Computed values

Task: estimate the r²SCAN result for hexagonal ZrFe6Sn6 [P6/mmm, hexagonal].
Answer: volume 17.1 Å³/atom

Task: estimate the PET-MAD-S 1.6 (machine-learned potential) result for IrO2 [P42/mnm].
Answer: volume 10.6 Å³/atom
Experiment gives it a volume of 10.68 Å³/atom (diffraction).

Task: estimate the PBEsol+DMFT at 600 K, paramagnetic result for orthorhombic Cs2CrO3 [Cmcm, orthorhombic] (double counting: following, kelvin: 600).
Answer: DMFT band gap in the paramagnetic phase 0.6 eV, largest long-time local moment (z component, paramagnetic DMFT) 1.8 Bohr magnetons and highest DMFT-calculated instantaneous local moment along the quantization axis 2.19 Bohr magnetons

Task: estimate the HSE result for tetragonal Sr2ScO3Cl [I4mm, tetragonal].
Answer: calculated smallest direct band-gap energy Eg,dir 5.63 eV